First-principles data

With r2SCAN, we obtain for Tl3VO4 [#160] a volume of 19.7 Å³ per atom.
With rev-vdW-DF2, we obtain for Sb2SeI [#164] a volume of 33.1 Å³ per atom.
With r2SCAN+rVV10, we obtain for Li4In2H [Cmmm] a volume of 15.7 Å³ per atom.
Calculations on MAX-phase Ti2AlN with PBEsol yield a volume of 12.9 Å³ per atom.
With r2SCAN, we obtain for Tb3ScS6 [C2/m] a volume of 22.1 Å³ per atom.
Calculations on CrCl2 [#58] with r2SCAN+U+rVV10 yield a volume of 22.4 Å³ per atom. When CrCl2 (Pnnm) is measured, the volume is 22.88 Å³/atom (diffraction).
With r2SCAN+rVV10, we obtain for NiZr2S4 [#166] a volume of 20.5 Å³ per atom.
With LDA, we obtain for ZnC2 [#164] a volume of 11.1 Å³ per atom.